First-principles data

## CrO2F2 (P21/c, monoclinic)
r2SCAN+rVV10 results
CV,m at 50 K: 20.5 J/(mol K)
CV,m at 100 K: 44.5 J/(mol K)
CV,m at 200 K: 75.0 J/(mol K)
CV,m at 298 K: 91.0 J/(mol K)
CV,m at 600 K: 112.0 J/(mol K)
CV,m at 1000 K: 119.5 J/(mol K)

## Ba2CuSb2 (C2/m, monoclinic)
r2SCAN+rVV10 results
energy above the convex hull: 30 meV per atom
E_coh: 3.80 eV per atom
N(EF): 0.05 per eV per atom
bare Sommerfeld coefficient: 0.65 mJ/(mol K²)
D_calc: 5.88 g/cc
formation energy with SOC: -0.962 eV per atom

## Sr3Pd2Au3 (Cmcm, orthorhombic)
r²SCAN results
energy above the convex hull: 26 meV per atom
E_coh: 3.71 eV per atom
N(EF): 0.33 per eV per atom
bare Sommerfeld coefficient: 6.16 mJ/(mol K²)
D_calc: 8.55 g/cc
formation energy with SOC: -0.721 eV per atom

## NiRhIr2 (Pmm2, orthorhombic)
r²SCAN results
energy above the convex hull: 28 meV per atom
E_coh: 6.08 eV per atom
N(EF): 0.96 per eV per atom
bare Sommerfeld coefficient: 9.08 mJ/(mol K²)
D_calc: 17.09 g/cc
formation energy with SOC: -0.006 eV per atom

## Ba5Sn2As (I4/mcm, tetragonal)
r²SCAN results
energy above the convex hull: 77 meV per atom
E_coh: 3.33 eV per atom
N(EF): 0.04 per eV per atom
bare Sommerfeld coefficient: 0.72 mJ/(mol K²)
D_calc: 5.05 g/cc
formation energy with SOC: -0.884 eV per atom

## Y2ScSn2 (P4/mbm)
r²SCAN results
energy above the convex hull: 61 meV per atom
E_coh: 4.55 eV per atom
N(EF): 0.75 per eV per atom
bare Sommerfeld coefficient: 8.85 mJ/(mol K²)
D_calc: 5.68 g/cc
formation energy with SOC: -0.793 eV per atom

## TiVN2 (R-3m, rhombohedral), +2.4% strain applied along the [11-20] axis
PBEsol+DMFT results
coefficient of the T-linear term in the electronic heat capacity: 9.304 mJ/(mol K²)

## SrMnRhGe2 (I-4m2, tetragonal)
r²SCAN results
energy above the convex hull: 53 meV per atom
E_coh: 4.28 eV per atom
N(EF): 0.41 per eV per atom
bare Sommerfeld coefficient: 4.85 mJ/(mol K²)
D_calc: 6.74 g/cc

## Co2AlSi2 (P-3m1, trigonal)
r²SCAN results
S at 298.15 K: 104.85 J/(mol K)

## ordered Mo3Sb0.5As0.5 (Pm-3, cubic)
PBEsol+DMFT results
coefficient of the T-linear term in the electronic heat capacity: 6.704 mJ/(mol K²)

## magnesite (MgCO3) (R-3c), at 15 GPa
PET-OMAD-S (machine-learned potential) results
wavenumber of the lowest-lying optical phonon at the Brillouin zone centre (negative if imaginary): 223.9 cm-1
average linear CTE at 300 K: 4.973 ppm/K
overall Grueneisen parameter (T = 300 K): 0.917
isobaric heat capacity at 300 K: 71.30 J/(mol K)
S at 298.15 K: 56.00 J/(mol K)
measured: MgCO3 (R-3c) at ambient pressure: heat capacity = 75.5 J/(mol K) (298.15 K, evaluated table of thermochemical data); MgCO3 (calcite type, R-3c) at ambient pressure: linear thermal expansion coefficient = 11 10⁻⁶/K (mean, one-third of volume expansion); MgCO3 (magnesite, R-3c) at ambient pressure: Grüneisen parameter = 1.4 (macroscopic thermodynamic value), standard entropy = 65.7 J/(mol K) (298.15 K)

## Zr2GeTe (P63/mmc, hexagonal)
r2SCAN, harmonic, at constant volume results
harmonic vibrational heat capacity at 298 K calculated with r2SCAN: 94.4 J/(mol K)

## Sr2ScPd4Ge3 (P-4m2, tetragonal)
r²SCAN results
energy above the convex hull: 55 meV per atom
E_coh: 4.35 eV per atom
N(EF): 0.44 per eV per atom
bare Sommerfeld coefficient: 10.4 mJ/(mol K²)
D_calc: 7.07 g/cc

## La2NiN2 (I4/mmm, tetragonal)
r2SCAN, quasi-harmonic to first order, at constant pressure, with the electrons' part, if any results
constant-pressure heat capacity Cp at 300 K computed with the r2SCAN functional: 111.0 J/(mol K)

## NaPdTl2F6 (I4/mmm)
PBEsol+DMFT results
coefficient of the T-linear term in the electronic heat capacity: 10.55 mJ/(mol K²)

## Ir3Ga (Imm2, orthorhombic)
r²SCAN results
energy above the convex hull: 71 meV per atom
E_coh: 6.20 eV per atom
N(EF): 0.78 per eV per atom
bare Sommerfeld coefficient: 7.40 mJ/(mol K²)
D_calc: 18.94 g/cc
formation energy with SOC: -0.144 eV per atom

## Th6Si2PTe3 (C2/m)
r2SCAN+rVV10 results
energy above the convex hull: 1 meV per atom
E_coh: 6.16 eV per atom
N(EF): 0.56 per eV per atom
bare Sommerfeld coefficient: 15.7 mJ/(mol K²)
D_calc: 8.85 g/cc
formation energy with SOC: -1.259 eV per atom

## V5Co (Cmmm, orthorhombic)
PBEsol+DMFT results
coefficient of the T-linear term in the electronic heat capacity: 17.394 mJ/(mol K²)

## Ni3Sn-based alloy with site fractions of 7/18 Fe on the Ni sublattice and 1/6 Ga on the Sn sublattice
r²SCAN results
remark: it fails the test of stability
(V_compound − V_elements)/V_elements: -12.4 %
energy of formation ΔEf: -0.0815 eV/atom
reaction energy for formation from competing phases: 0.11 eV/atom

## NiPt3Al (Cm, monoclinic)
PBEsol+DMFT results
coefficient of the T-linear term in the electronic heat capacity: 17.170 mJ/(mol K²)

## ordered Rb0.5K0.5ZnSb (P-3m1, trigonal)
r2SCAN+rVV10 results
S_vib at 50 K: 24.3 J/(mol K)
S_vib at 100 K: 58.5 J/(mol K)
S_vib at 200 K: 104.1 J/(mol K)
S_vib at 298 K: 132.9 J/(mol K)
S_vib at 600 K: 184.2 J/(mol K)
S_vib at 1000 K: 222.3 J/(mol K)

## TiFeNi6 (P4/mmm, tetragonal)
r²SCAN results
energy above the convex hull: 36 meV per atom
E_coh: 4.92 eV per atom
N(EF): 0.59 per eV per atom
bare Sommerfeld coefficient: 11.04 mJ/(mol K²)
D_calc: 8.50 g/cc

## Zr3Ir2RhGa3 (P-62m)
PBEsol+DMFT results
coefficient of the T-linear term in the electronic heat capacity: 9.945 mJ/(mol K²)

## La2MnPt9 (P4/mmm)
r²SCAN results
energy above the convex hull: 163 meV per atom
E_coh: 5.91 eV per atom
N(EF): 0.72 per eV per atom
bare Sommerfeld coefficient: 20.3 mJ/(mol K²)
D_calc: 16.49 g/cc
formation energy with SOC: -0.674 eV per atom